{"compound": "YAP (YAlO3)", "method": "LAK", "incompressibility [GPa]": 207, "measured": "bulk modulus = 192 GPa (GdFeO3-type perovskite, isothermal, from high-pressure compression)"}
{"compound": "TaRh2Au", "space_group": "P4/mmm", "method": "r2SCAN meta-GGA", "incompressibility [GPa]": 258}
{"compound": "K2SO3", "space_group": "P-3m1", "method": "r2SCAN meta-GGA", "incompressibility [GPa]": 34}
{"compound": "SrCd6Zn4", "space_group": "P-6m2", "method": "DFT (PBEsol)", "incompressibility [GPa]": 61}
{"compound": "C16H12FeN8", "space_group": "C2/c", "method": "r²SCAN+rVV10", "incompressibility [GPa]": 19}
{"compound": "Ag2GaBO4", "space_group": "I-4", "method": "MACE-MPA-0+D3(BJ) (machine-learned potential)", "incompressibility [GPa]": 133}
{"compound": "HfRu6P4", "space_group": "P-6m2", "method": "r2SCAN meta-GGA", "incompressibility [GPa]": 266}
{"compound": "NaCaSiTe3", "space_group": "C2/m", "method": "r2SCAN meta-GGA", "incompressibility [GPa]": 22}
{"compound": "TaCo2Ni", "space_group": "P4/mmm", "method": "r2SCAN meta-GGA", "incompressibility [GPa]": 251}
{"compound": "Ca3Fe2(SeO3)6", "space_group": "R-3c", "method": "r²SCAN+U", "incompressibility [GPa]": 58}
{"compound": "Ti4CuNiAl6", "space_group": "P-3m1", "method": "EAM (force field)", "remark": "doubtful: it relaxed to a cell whose proportions differ from the given one's by over 8%", "incompressibility [GPa]": 81}
{"compound": "La3RhSe2", "space_group": "I4/mmm", "method": "r2SCAN meta-GGA", "incompressibility [GPa]": 65}
{"compound": "LaFe2GeSi", "space_group": "I4mm", "method": "r2SCAN meta-GGA", "incompressibility [GPa]": 105}
{"compound": "YMnCrO6", "space_group": "P-31c", "method": "r²SCAN+U", "incompressibility [GPa]": 173}
{"compound": "Gd2IrO6", "space_group": "P212121", "method": "r2SCAN meta-GGA", "incompressibility [GPa]": 139}
{"compound": "Ba2Al6O11", "space_group": "Pnnm", "method": "r2SCAN meta-GGA", "incompressibility [GPa]": 126}
{"compound": "Ag7FeF12", "space_group": "R-3", "method": "r²SCAN+U", "incompressibility [GPa]": 60}
{"compound": "HfZr2Se6", "space_group": "P-3m1", "method": "r²SCAN+rVV10", "incompressibility [GPa]": 35}
{"compound": "VCoIrAl", "space_group": "F-43m", "method": "r2SCAN meta-GGA", "incompressibility [GPa]": 227}
{"compound": "FePd3", "space_group": "I4/mmm", "method": "r2SCAN meta-GGA", "incompressibility [GPa]": 186, "measured": "FePd3 (atomically ordered cubic (Cu3Au type), Pm-3m): bulk modulus = 183 GPa (high-pressure powder neutron diffraction)"}
{"compound": "MgAu6Ga", "space_group": "P4/mmm", "method": "r2SCAN meta-GGA", "incompressibility [GPa]": 127}
{"compound": "Ta3Ir", "space_group": "Pm-3n", "method": "r2SCAN meta-GGA", "incompressibility [GPa]": 260}
{"compound": "Sc2S2O6ClF", "space_group": "Pm", "method": "SevenNet-l3i5+D3(BJ) (machine-learned potential)", "incompressibility [GPa]": 38}
{"compound": "AsO", "space_group": "P3m1", "method": "r2SCAN meta-GGA", "incompressibility [GPa]": 4}